{"formula": "tetragonal Ba2RhPd3Sb4", "sg": "P-4m2", "xc": "r2SCAN", "unscreened Drude plasma energy [eV]": 4.02, "smallest eigenvalue of the unscreened plasma frequency tensor [eV]": 1.33, "position of the lowest plasmon resonance [eV]": 12.23, "Q_LSP (−ε′/ε″) at 633 nm": 0.38, "solar absorptance αs (opaque) [%]": 44, "visible light transmission (VLT) through a 10 nm film [%]": 50}
{"formula": "orthorhombic Ca6In5Bi", "sg": "Cmmm", "xc": "r2SCAN", "unscreened Drude plasma energy [eV]": 4.00, "smallest eigenvalue of the unscreened plasma frequency tensor [eV]": 3.52, "position of the lowest plasmon resonance [eV]": 11.25, "Q_LSP (−ε′/ε″) at 633 nm": 0.75, "solar absorptance αs (opaque) [%]": 33, "visible light transmission (VLT) through a 10 nm film [%]": 36}
{"formula": "Li2PdSb", "sg": "F-43m", "xc": "r2SCAN", "unscreened Drude plasma energy [eV]": 6.01, "position of the lowest plasmon resonance [eV]": 2.13, "width of the transparency window above the plasmon [eV]": 0.56, "Q_LSP (−ε′/ε″) at 633 nm": 2.1, "solar absorptance αs (opaque) [%]": 36, "visible light transmission (VLT) through a 10 nm film [%]": 88}
{"formula": "tetragonal V2MoRu3", "sg": "P4/mmm", "xc": "r2SCAN", "unscreened Drude plasma energy [eV]": 4.66, "smallest eigenvalue of the unscreened plasma frequency tensor [eV]": 2.64, "position of the lowest plasmon resonance [eV]": 10.65, "solar absorptance αs (opaque) [%]": 34, "visible light transmission (VLT) through a 10 nm film [%]": 10, "width of the hyperbolic region [eV]": 0.00}
{"formula": "La2In8Al", "sg": "P4/mmm", "xc": "r2SCAN", "unscreened Drude plasma energy [eV]": 4.97, "smallest eigenvalue of the unscreened plasma frequency tensor [eV]": 4.83, "position of the lowest plasmon resonance [eV]": 11.75, "Q_LSP (−ε′/ε″) at 633 nm": 0.88, "solar absorptance αs (opaque) [%]": 26, "visible light transmission (VLT) through a 10 nm film [%]": 22}
{"formula": "tetragonal SrPtIn3", "sg": "I4mm", "xc": "r2SCAN", "unscreened Drude plasma energy [eV]": 5.50, "smallest eigenvalue of the unscreened plasma frequency tensor [eV]": 5.35, "position of the lowest plasmon resonance [eV]": 10.83, "Q_LSP (−ε′/ε″) at 633 nm": 0.89, "solar absorptance αs (opaque) [%]": 35, "visible light transmission (VLT) through a 10 nm film [%]": 38}
{"formula": "La2IrGa10", "sg": "I4/mmm", "xc": "r2SCAN", "unscreened Drude plasma energy [eV]": 3.68, "smallest eigenvalue of the unscreened plasma frequency tensor [eV]": 2.88, "position of the lowest plasmon resonance [eV]": 13.97, "Q_LSP (−ε′/ε″) at 633 nm": 0.03, "solar absorptance αs (opaque) [%]": 38, "visible light transmission (VLT) through a 10 nm film [%]": 16}
{"formula": "Ag2Zn2Ga3", "sg": "C2/m", "xc": "r2SCAN", "unscreened Drude plasma energy [eV]": 7.52, "smallest eigenvalue of the unscreened plasma frequency tensor [eV]": 5.89, "position of the lowest plasmon resonance [eV]": 12.31, "Q_LSP (−ε′/ε″) at 633 nm": 1.1, "solar absorptance αs (opaque) [%]": 20, "visible light transmission (VLT) through a 10 nm film [%]": 15}
{"formula": "tetragonal CoRuAl2", "sg": "P4/mmm", "xc": "r2SCAN", "unscreened Drude plasma energy [eV]": 4.57, "position of the lowest plasmon resonance [eV]": 20.98, "solar absorptance αs (opaque) [%]": 44, "visible light transmission (VLT) through a 10 nm film [%]": 28, "mean interband ε″ (800–2500 nm)": 29}
{"formula": "NbSn", "sg": "Cmcm", "xc": "r2SCAN", "unscreened Drude plasma energy [eV]": 2.80, "smallest eigenvalue of the unscreened plasma frequency tensor [eV]": 1.63, "position of the lowest plasmon resonance [eV]": 17.48, "solar absorptance αs (opaque) [%]": 46, "visible light transmission (VLT) through a 10 nm film [%]": 21, "width of the hyperbolic region [eV]": 0.00}
{"formula": "orthorhombic Y4SnS2", "sg": "Cmcm", "xc": "r²SCAN+rVV10", "unscreened Drude plasma energy [eV]": 2.35, "smallest eigenvalue of the unscreened plasma frequency tensor [eV]": 1.83, "position of the lowest plasmon resonance [eV]": 15.08, "solar absorptance αs (opaque) [%]": 54, "visible light transmission (VLT) through a 10 nm film [%]": 39, "width of the hyperbolic region [eV]": 0.00}
{"formula": "Y2NiPt", "sg": "Pmc21", "xc": "r2SCAN", "unscreened Drude plasma energy [eV]": 3.60, "smallest eigenvalue of the unscreened plasma frequency tensor [eV]": 2.76, "position of the lowest plasmon resonance [eV]": 12.37, "Q_LSP (−ε′/ε″) at 633 nm": 0.09, "solar absorptance αs (opaque) [%]": 42, "visible light transmission (VLT) through a 10 nm film [%]": 26}
{"formula": "tetragonal Y4HfN5", "sg": "I4", "xc": "r2SCAN", "unscreened Drude plasma energy [eV]": 4.04, "smallest eigenvalue of the unscreened plasma frequency tensor [eV]": 3.91, "position of the lowest plasmon resonance [eV]": 1.67, "width of the transparency window above the plasmon [eV]": 0.87, "solar absorptance αs (opaque) [%]": 56, "visible light transmission (VLT) through a 10 nm film [%]": 92}
{"formula": "hexagonal CeIr3B2", "sg": "P6/mmm", "xc": "r2SCAN", "unscreened Drude plasma energy [eV]": 3.10, "smallest eigenvalue of the unscreened plasma frequency tensor [eV]": 2.54, "solar absorptance αs (opaque) [%]": 45, "visible light transmission (VLT) through a 10 nm film [%]": 19, "width of the hyperbolic region [eV]": 0.00, "mean interband ε″ (800–2500 nm)": 29}
{"formula": "Ba2Y3S6", "sg": "C2/m", "xc": "r²SCAN+rVV10", "unscreened Drude plasma energy [eV]": 2.57, "smallest eigenvalue of the unscreened plasma frequency tensor [eV]": 2.41, "position of the lowest plasmon resonance [eV]": 1.19, "width of the transparency window above the plasmon [eV]": 2.17, "solar absorptance αs (opaque) [%]": 75, "visible light transmission (VLT) through a 10 nm film [%]": 93}
{"formula": "monoclinic Ta5Mo2", "sg": "C2/m", "xc": "r2SCAN", "unscreened Drude plasma energy [eV]": 6.27, "smallest eigenvalue of the unscreened plasma frequency tensor [eV]": 5.37, "position of the lowest plasmon resonance [eV]": 22.91, "Q_LSP (−ε′/ε″) at 633 nm": 0.02, "solar absorptance αs (opaque) [%]": 35, "visible light transmission (VLT) through a 10 nm film [%]": 22}
{"formula": "orthorhombic ZrCuAu2", "sg": "Pmmn", "xc": "r2SCAN", "unscreened Drude plasma energy [eV]": 4.66, "smallest eigenvalue of the unscreened plasma frequency tensor [eV]": 3.78, "position of the lowest plasmon resonance [eV]": 12.10, "solar absorptance αs (opaque) [%]": 42, "visible light transmission (VLT) through a 10 nm film [%]": 26, "width of the hyperbolic region [eV]": 0.00}
{"formula": "Y3RhIr2", "sg": "P4/mmm", "xc": "r2SCAN", "unscreened Drude plasma energy [eV]": 4.03, "position of the lowest plasmon resonance [eV]": 11.15, "Q_LSP (−ε′/ε″) at 633 nm": 0.83, "solar absorptance αs (opaque) [%]": 37, "visible light transmission (VLT) through a 10 nm film [%]": 47, "width of the hyperbolic region [eV]": 0.00}
{"formula": "tetragonal Zr4NbTe4", "sg": "I4/m", "xc": "r2SCAN", "unscreened Drude plasma energy [eV]": 2.44, "smallest eigenvalue of the unscreened plasma frequency tensor [eV]": 2.14, "position of the lowest plasmon resonance [eV]": 18.21, "Q_LSP (−ε′/ε″) at 633 nm": 0.14, "solar absorptance αs (opaque) [%]": 49, "visible light transmission (VLT) through a 10 nm film [%]": 37}
{"formula": "cubic Ba4AgZr3O12", "sg": "Im-3m", "xc": "r2SCAN", "unscreened Drude plasma energy [eV]": 2.41, "position of the lowest plasmon resonance [eV]": 1.18, "width of the transparency window above the plasmon [eV]": 0.27, "solar absorptance αs (opaque) [%]": 75, "visible light transmission (VLT) through a 10 nm film [%]": 85, "mean interband ε″ (800–2500 nm)": 3.1}
{"formula": "Sc2Mg2Ag2AuTl", "sg": "P-4m2", "xc": "r2SCAN", "unscreened Drude plasma energy [eV]": 4.61, "smallest eigenvalue of the unscreened plasma frequency tensor [eV]": 4.38, "position of the lowest plasmon resonance [eV]": 11.25, "Q_LSP (−ε′/ε″) at 633 nm": 0.35, "solar absorptance αs (opaque) [%]": 40, "visible light transmission (VLT) through a 10 nm film [%]": 40}
{"formula": "TiSe2", "sg": "R-3m", "xc": "r²SCAN+rVV10", "unscreened Drude plasma energy [eV]": 1.59, "smallest eigenvalue of the unscreened plasma frequency tensor [eV]": 0.45, "position of the lowest plasmon resonance [eV]": 6.86, "interband transition threshold [eV]": 0.42, "Q_LSP (−ε′/ε″) at 633 nm": 0.20, "solar absorptance αs (opaque) [%]": 60, "observed": "TiSe2 (P-3m1): plasma energy = 0.992 eV (single crystal, in the basal plane, 300 K, Drude-Lorentz fit to infrared reflectance)"}
{"formula": "tetragonal MgRh4Sn3", "sg": "I4/mmm", "xc": "r2SCAN", "unscreened Drude plasma energy [eV]": 4.84, "smallest eigenvalue of the unscreened plasma frequency tensor [eV]": 4.18, "position of the lowest plasmon resonance [eV]": 16.97, "solar absorptance αs (opaque) [%]": 43, "visible light transmission (VLT) through a 10 nm film [%]": 31, "width of the hyperbolic region [eV]": 0.00}
{"formula": "hexagonal HfTaCAs", "sg": "P-6m2", "xc": "r2SCAN", "unscreened Drude plasma energy [eV]": 2.44, "smallest eigenvalue of the unscreened plasma frequency tensor [eV]": 2.21, "position of the lowest plasmon resonance [eV]": 21.26, "Q_LSP (−ε′/ε″) at 633 nm": 0.07, "solar absorptance αs (opaque) [%]": 45, "visible light transmission (VLT) through a 10 nm film [%]": 27}